Calculated properties

PBEsol+DMFT run on Cu5O13Sc5 (space group #1), Y_Sc (site 3 of 5), 10% Y substitution finished: largest lasting moment of a d shell in the paramagnet = 0.766 μB, largest instantaneous moment of a d shell = 0.946 μB
DFT (r2SCAN) run on La5Cu2Au (space group I4/mcm) finished: energy above hull = 47 meV/atom, cohesive energy = 4.13 eV/atom, density = 7.47 g/cm³, formation energy with spin-orbit coupling = -0.284 eV/atom
DFT (r2SCAN) run on NpPuS3 (space group #62) finished: magnetic moment = 1.80 μB/atom
DFT (r2SCAN) run on K3SrO (space group Cmcm), (010) surface finished: surface energy = 0.07 J/m2
DFT (r2SCAN) run on O10Sn4Ti (space group #2) finished: energy above hull = 21 meV/atom, cohesive energy = 5.21 eV/atom, density = 6.43 g/cm³, formation energy with spin-orbit coupling = -2.133 eV/atom
DFT (r2SCAN) run on Pd14SnY (space group #123) finished: mean Bader charge (Y) = 1.73 e, mean Bader charge (Pd) = -0.19 e, mean Bader charge (Sn) = 0.88 e
r2SCAN+U+rVV10 run on CaCl8Co2Cs (space group #2) finished: field gradient Vzz (Cs) = 2.26 ×10²¹ V/m², field gradient's asymmetry (Cs) = 0.35, quadrupole coupling size (Cs) = 0.188 MHz, highest NQR line (Cs) = 0.040 MHz, field gradient Vzz (Ca) = -0.29 ×10²¹ V/m², field gradient's asymmetry (Ca) = 0.52
DFT (r2SCAN) run on Cr4K8N2O24U (space group #2) finished: elastic constant (C24) = 2.5 GPa, elastic constant (C25) = 1.2 GPa, elastic constant (C26) = -3.3 GPa, elastic constant (C34) = 0.3 GPa, elastic constant (C35) = -7.0 GPa, elastic constant (C36) = -3.4 GPa
RPBE run on cubic zirconium mononitride, (100) surface finished: adsorption energy of whole H2O in RPBE = -0.32 eV
DFT (r2SCAN) run on Mo6Se8Y (space group #148) finished: bulk modulus = 80 GPa
DFT (r2SCAN) run on CsCl-type CaHg finished: states at the Fermi level per eV per atom of its element (Ca 3d) = 0.54, states at the Fermi level per eV per atom of its element (Hg 5d) = 0.013
r2SCAN with HSE06 band edges run on ZnCN2 (space group I-42d), Si on N's site (remark: further charges may be stable) finished: transition level above valence band (+3/+1) = 1.46 eV, transition level below conduction band (+3/+1) = 3.44 eV, transition level above valence band (0/-1) = 2.96 eV, transition level below conduction band (0/-1) = 1.94 eV
DFT (r2SCAN) run on amorphous O-La (40 at.% La, balance O), Cu_i, site-averaged (remark: the same calculation in HSE06 failed its lab check; a learned potential made the glass) finished: transition level above valence band (+3/+2) = 0.38 eV, transition level above valence band (+2/+1) = 0.83 eV, transition level above valence band (+1/0) = 3.22 eV, transition level above valence band (0/-1) = 2.92 eV, transition level above valence band (+1/-1) = 3.07 eV
r2SCAN shifted to the HSE06 gap+SOC run on Al2BiTe4 (space group #126) finished: refractive index at long wavelengths = 3.20, electronic permittivity = 10.3, refractive index at 589 nm = 3.30, birefringence at long wavelengths = 0.352, birefringence at 589 nm = 0.151, onset of direct absorption at 1 per μm = 1.54 eV
DFT (r2SCAN) run on double perovskite barium magnesium tungstate (remark: without LO-TO splitting) finished: highest zone-center phonon = 810 cm-1 [experimental value: highest zone-centre phonon = 812 cm⁻¹ (powder, Raman)]
DFT (r2SCAN) run on YIn4 (space group P21/m) finished: lowest optical phonon at the zone centre (negative if imaginary) = 20.86 cm⁻¹
r2SCAN+rVV10 run on C20H24N4O10 (space group #2), at p = 1.5 GPa finished: hole mass (harmonic mean over directions) = 3.868 m_e
r2SCAN+U run on CoLi2O4Tl (space group #121) finished: sizes of spin moments (with spin-orbit coupling, Co) = 2.84 μB, sizes of spin moments (with spin-orbit coupling, O) = 0.19 μB, net spin moment (with spin-orbit coupling) = 4.00 μB per formula unit
DFT (r2SCAN) run on Cu2O6RuW (space group #139) (remark: the magnetic order is undecided) finished: magnetic moment = 0.13 μB/atom
DFT-PBEsol run on CsHo2Te3 (space group #160) finished: formation energy = -1.36 eV/atom
DFT (r2SCAN) run on CaIn4Ni (space group #51) finished: absorption of a small sphere in water (400 to 700 nm) = 12 μm²/μm³, absorption of a small sphere in water (700 to 1350 nm) = 2.9 μm²/μm³
r2SCAN+rVV10 run on AsSnTe2Y4 (space group #10) finished: formation energy = -1.53 eV/atom
r2SCAN+U run on Ba2Mn2O5 (space group #55) finished: nearest neighbours (Mn–O) = 1.90 Å, nearest neighbours (Ba–O) = 2.76 Å
r2SCAN+U run on CeCl6Pu (space group #174) finished: sizes of spin moments (with spin-orbit coupling, Ce) = 0.98 μB, sizes of spin moments (with spin-orbit coupling, Pu) = 4.64 μB, net spin moment (with spin-orbit coupling) = 5.84 μB per formula unit
DFT (r2SCAN) run on CaRu2GeP (space group I4mm) finished: reflectance (450 nm) = 40 %, reflectance (550 nm) = 46 %, reflectance (633 nm) = 43 %, reflectance (650 nm) = 42 %
r2SCAN+U+rVV10 run on Cl6KMnRb (space group #149) finished: site moments (Mn) = 3.15 μB, site moments (Cl) = -0.05 μB
hybrid DFT (HSE06) run on Cu2O11Ta4 (space group #15) finished: calculated least direct gap = 2.77 eV, calculated band gap with spin-orbit coupling = 2.47 eV, calculated least direct gap with spin-orbit coupling = 2.72 eV
DFT (r2SCAN) run on CeHf7O16 (space group #1) finished: highest phonon frequency = 768 cm-1, highest longitudinal phonon frequency at gamma = 768 cm-1, mean phonon frequency = 355 cm-1, Debye temperature of the mean phonon frequency = 682 K, widest phonon gap = 0 cm-1, zero point energy = 66.1 meV/atom
DFT (r2SCAN) run on Li2Tl (space group Cmcm) finished: unscreened plasma energy of free electrons = 5.66 eV, least unscreened plasma energy over polarisations = 4.68 eV, lowest plasmon = 10.38 eV, plasmonic quality −ε1/ε2 at 633 nm = 0.55, sunlight absorbed by an opaque piece = 37 %, daylight through a 10 nm film = 35 %
DFT (r2SCAN) run on La2Rh4GaSn3 (space group P-4m2) finished: colour CIELAB (L*) = 76, colour CIELAB (a*) = -2, colour CIELAB (b*) = 1, colour CIELAB (C*) = 3
PBE0 run on monoclinic ZrO2 (space group P21/c), C on O's site next to a vacancy of O (remark: C_O–v_O(+8) is lower with its parts further apart; the host may rearrange around C_O–v_O(+8); C_O–v_O(+8) may not be converged; C_O–v_O(+6) may not be converged) finished: transition level above valence band (+8/+6) = 1.85 eV
r2SCAN+rVV10 run on BiInS5Sn2 (space group #36) finished: electron mass (along a) = 0.24 m_e, electron mass (along c) = 0.60 m_e, electron mass (along b) = 0.88 m_e